Simulation summary

Compound  Space group  Method  Remark  Average volume per atom [Å^3/atom]  measured
B$_{2}$Ce$_{3}$N$_{3}$Ni$_{2}$  I4/mmm, no. 139  DFT-r2SCAN  -  12.9  volume = 13.01 Å³/atom (diffraction)
AlBa$_{2}$GeP  P2$_{1}$/m, no. 11  DFT-PBEsol  -  31.5  -
HgVF6  R-3  PET-OMat-S (machine-learned potential)  -  15.7  -
AsHfNZr  R3m, no. 160  DFT-r2SCAN  -  15.6  -
CrFe$_{3}$  R$\bar{3}$m, no. 166  BLYP  doubtful  11.9  -
α-quartz GeO$_{2}$  -  DFT-PBEsol  -  13.6  volume = 13.54 Å³/atom (298 K, diffraction)
SrCaBe4Al4N8  P4/m  DFT-r2SCAN  -  9.8  -
Mg4Ag3Au  R-3m  DFT-r2SCAN  -  17.8  -
Mo4S5Se3  P3m1  r2SCAN+D3(BJ)  -  18.8  -
AgLa$_{8}$Sn$_{2}$  C2/m, no. 12  DFT-r2SCAN  -  33.4  -
ZnAlON  Pca21  DFT-r2SCAN  -  11.0  -
cubic CZr  -  DFT (LDA)  -  12.6  volume = 12.98 Å³/atom (298 K, diffraction)
Cl$_{4}$Cs$_{2}$I$_{2}$Sn  I4/mmm, no. 139  DFT-PBEsol  -  34.9  -
Cl$_{8}$Pu$_{2}$RbTl  P2/m, no. 10  r2SCAN+rVV10  -  33.1  -
NaNd$_{2}$O$_{6}$Os  P2$_{1}$/c, no. 14  r2SCAN+rVV10  -  12.9  volume = 12.94 Å³/atom (294 K, diffraction)
AgHgY$_{2}$  Fm$\bar{3}$m, no. 225  DFT-r2SCAN  -  24.6  -